Simulation summary

C16H6O8Pb2 [C2/m], C monovacancy (V_C), Wyckoff position 4i (0.2, 0, 0.66), chemical potentials set by the decomposition products / r²SCAN+rVV10 with HSE06 band edges (remark: further charges may be stable) / defect formation energy of the +2 charge state for EF at the valence band edge 2.46 eV / defect formation energy of the +1 charge state for EF at the valence band edge 1.50 eV / defect formation energy of the 0 charge state for EF at the valence band edge 1.81 eV / defect formation energy of the -1 charge state for EF at the valence band edge 4.64 eV
Al3PdTaTi [Amm2] / HSEsol / computed electronic band gap 0.00 eV
KTiF2Cl2 [P4/mmm] / r2SCAN / total magnetic moment per atom 0.17 Bohr magnetons per atom
Mg2Te3 [C2/c], at 300 K / r²SCAN+rVV10 / median speed of heat-carrying phonons along the highest-κ direction 1.6 km s⁻¹ / median relaxation time of heat-carrying phonons along the highest-κ direction 9.9 ps
MgBa2P2 [Cmc2_1], free carriers (electrons) / HSE06 + spin-orbit coupling / thermopower S with 1e+18 carriers/cm³ at 300 K -412 μV/K / thermopower S with 1e+19 carriers/cm³ at 300 K -221 μV/K / thermopower S with 1e+20 carriers/cm³ at 300 K -74 μV/K / thermopower S with 1e+21 carriers/cm³ at 300 K -34 μV/K
VMgB3 [Cmcm] / r2SCAN / Drude plasma energy ħΩ_p 3.04 eV / rms electron group velocity at EF 4.72 ×10⁵ m/s / ρλ 25.8 ×10⁻¹⁶ Ω m² / minimum plasma energy ħω_p 1.75 eV / ħω_p (max) 3.87 eV / resistivity–mean free path product along the best axis 15.6 ×10⁻¹⁶ Ω m²
La8FeNi2 [C2/m] / r2SCAN / heat of formation 0.00 eV per atom
PuCe2N3 [Immm] / r2SCAN / nearest-neighbour Pu–N distance 2.50 angstrom / nearest-neighbour Ce–N distance 2.51 angstrom
Hg2Cd3S4Te [R3m] / HSE06 / heat of formation -0.53 eV per atom
ScTeO3F [Pnna] / HSE06 / electronic part of the relative permittivity (εel) 3.43 / refractive index (RI) 1.85 / n_max − n_min 0.051 / R (below Eg) 0.089 / αe 9.49 Å³ per formula unit
BeZn4S5 [I-4m2], Zn on the S site (Zn_S), 2c site (0, 0.5, 0.25), most favorable growth conditions for this defect / r²SCAN with HSE06 band edges / defect formation energy of the -2 charge state for EF at the valence band edge 9.55 eV / defect formation energy of the -3 charge state for EF at the valence band edge 14.10 eV
CaAg4Zn2 [I4/mmm] / r2SCAN / ρλ along the worst axis 13.2 ×10⁻¹⁶ Ω m²
ZrHf2Sr3As6 [C2/m] / r2SCAN / ε′(633 nm) 3.6 / ε2 at 633 nm 14
FeY [Pnma] / r2SCAN / Drude plasma energy ħΩ_p 1.68 eV / rms electron group velocity at EF 1.78 ×10⁵ m/s / ρλ 33.9 ×10⁻¹⁶ Ω m² / minimum plasma energy ħω_p 1.02 eV / ħω_p (max) 2.40 eV / resistivity–mean free path product along the best axis 17.6 ×10⁻¹⁶ Ω m²
MnSn2 [I4/mcm] / PBEsol / D(E) averaged from about 0.4 eV below to about 0.4 eV above EF 0.615 states/eV per atom / spin polarization near the Fermi level -27.54 % / maximum spin magnetic moment on a single atom 2.208 μB [lab value: ordered moment 2.33 μB (for Mn)]
Zn4Ag4Mg [I4/mmm] / r2SCAN / unscreened Drude plasma energy 8.49 eV / lowest of the three principal unscreened plasma energies 8.20 eV / ħω of the lowest plasmon 9.11 eV / Q_LSP (−ε′/ε″) at 633 nm 1.8 / fraction of incident sunlight absorbed by an opaque specimen 18 % / visible light transmittance of a 10 nm film 28 %